Reported measurements

In the laboratory, B2O3 (P3121, 298 K) shows a formation enthalpy of -1270 kJ/mol.
In the laboratory, BiBr3 (P21/c, at 298 K) shows a formation enthalpy of -276 kJ/mol.